Computed values

Pmmn Cu3Sn(001) on I41md NbP(001) by r2SCAN+rVV10 => minimum atom–atom distance between film and substrate 2.52 angstrom
monoclinic LiTe2S in Cm, monoclinic by DFT (PBEsol) => lowest optical-branch frequency at the BZ center (negative for an imaginary mode) 45.16 1/cm
monoclinic TaSbO5 in C2/c, monoclinic by r2SCAN+rVV10 => density ρ 7.51 g/cm³, energy above the convex hull of competing phases 19 meV atom⁻¹, E_coh 5.94 eV/atom
BaCaSn in P4/nmm by r2SCAN meta-GGA => E_f -0.81 eV/atom
WMoSe4 in P-6m2, Ni on W's site, in the growth that favours it most by r2SCAN+rVV10 with HSE06 band edges => defect formation energy at the valence band maximum (q = -1) 3.10 eV
rhombohedral In2Mg2Ca2Sr in R-3m, rhombohedral by r2SCAN meta-GGA => volume-normalized absorption cross section of a small nanosphere in water (400–700 nm) 20 μm²/μm³, volume-normalized absorption cross section of a small nanosphere in water (700–1350 nm) 3.6 μm²/μm³
triclinic HfRb4O4 in P-1, triclinic by r2SCAN meta-GGA => effective mass of electrons 0.48 m₀
orthorhombic SnGa2In in Cmcm, orthorhombic by r2SCAN meta-GGA => total DOS at the Fermi energy calculated with SOC 0.40 per eV per atom
tetragonal CdCuAgSiSe4 in I-4, tetragonal, magnesium substituting for copper by r2SCAN with HSE06 band edges => charge-state transition level (+1/0) referenced to the VBM 1.36 eV, charge-state transition level (+1/0) under the CBM 0.01 eV
a-Sr-Si-Al-O (cation ratio Sr:Si:Al = 40:38:22) by HSE06 hybrid DFT (remark: a learned potential made the glass) => computed band gap Eg including band-tail states 5.291 eV
cubic AlAuTi in F-43m, cubic by r2SCAN meta-GGA => phonon free energy Fph(50 K) 38 meV atom⁻¹, phonon free energy Fph(100 K) 36 meV atom⁻¹, phonon free energy Fph(200 K) 21 meV atom⁻¹, phonon free energy Fph(298 K) -5 meV atom⁻¹, phonon free energy Fph(600 K) -123 meV atom⁻¹, phonon free energy Fph(1000 K) -340 meV atom⁻¹
hexagonal AlZrB4 in P6/mmm, hexagonal by r2SCAN meta-GGA => electron occupation of the 4d subshell per zirconium atom 2.9, DOS-weighted average of E − EF over occupied Zr 4d states -3.22 eV, electron occupation of the 3p subshell per aluminum atom 1.4, DOS-weighted average of E − EF over occupied Al 3p states -8.10 eV, electron occupation of the 2p subshell per boron atom 2.6, DOS-weighted average of E − EF over occupied B 2p states -5.01 eV
monoclinic Zn2MoO7Te in P21, monoclinic, thulium substituting for tellurium, at the chemical potential limit most favorable to the defect by r2SCAN with HSE06 band edges => defect formation energy at mid-gap 2.97 eV
W2GeSi3 in Amm2 by r2SCAN meta-GGA => ρ(300 K) 12.5 micro-ohm cm
HfTiO4 in P-1 by r2SCAN meta-GGA => bulk modulus B 183 GPa [measured: HfTiO4 (columbite-type (alpha-PbO2), disordered cations, Pbcn): bulk modulus = 147 GPa (ceramic, 300 K, high-pressure x-ray diffraction)]
rhombohedral Co3MnSb12 in R-3, rhombohedral by r2SCAN meta-GGA => Vzz at the Mn nucleus 0.13 ×10²¹ V/m², η of the EFG at Mn 0.00, absolute value of eQV_zz/h at the manganese nucleus 1.01 MHz, max. NQR freq. (Mn) 0.304 MHz, Vzz at the Co nucleus -1.63 ×10²¹ V/m², η of the EFG at Co 0.69
trigonal RuVMoC in P-3m1, trigonal by DFT (PBEsol) => lowest optical-branch frequency at the BZ center (negative for an imaginary mode) 61.56 1/cm, ρab (phonon-limited, 300 K) 33.66 micro-ohm cm, c-axis ρe-ph at 300 K 46.15 micro-ohm cm, electron-phonon coupling strength λ 0.629, electron mean free path at 300 K 2.733 nm
monoclinic ZrScLa2As4 in P2/m, monoclinic, neutral vacant lanthanum site (site 1 of 2), 32-atom simulation cell by r2SCAN meta-GGA => avg. 1NN radial relaxation around the defect (+ outward, − inward) 0.004 angstrom, maximum host-atom displacement Δr_max 0.087 angstrom
LaScPt in P4/nmm by r2SCAN meta-GGA => optical dielectric constant (real part, 633 nm) -3.1, ε2 at 633 nm 20
monoclinic Nb4C2SeSTe2 in Cm, monoclinic, (100)-plane biaxial strain: +1.5% by r2SCAN+D3(BJ) => lowest optical-branch frequency at the BZ center (negative for an imaginary mode) 94.37 1/cm
Y2Ni9In in Cmmm by r2SCAN meta-GGA => magnetic ordering temperature in the mean-field approximation 144 K, Curie-Weiss temperature θCW 138 K, magnon bandwidth W 448 meV
RbTlCdSe2 in C2/m by r2SCAN+rVV10 => Vzz at the Rb nucleus -2.08 ×10²¹ V/m², η of the EFG at Rb 0.69, absolute value of eQV_zz/h at the rubidium nucleus 6.72 MHz, max. NQR freq. (Rb) 3.62 MHz, Vzz at the Tl nucleus -11.8 ×10²¹ V/m², η of the EFG at Tl 0.66
monoclinic ZnLa2Si(010) slab in P21/m, monoclinic, 10.3 Å slab by r2SCAN meta-GGA => computed band gap Eg 0.00 eV
delta-diyttrium trisulfide, electron transport by r2SCAN + spin-orbit coupling => thermopower at 600 K for a doping level of 1e+18 cm⁻³ -561 uV/K, thermopower at 600 K for a doping level of 1e+19 cm⁻³ -364 uV/K, thermopower at 600 K for a doping level of 1e+20 cm⁻³ -181 uV/K, thermopower at 600 K for a doping level of 1e+21 cm⁻³ -52 uV/K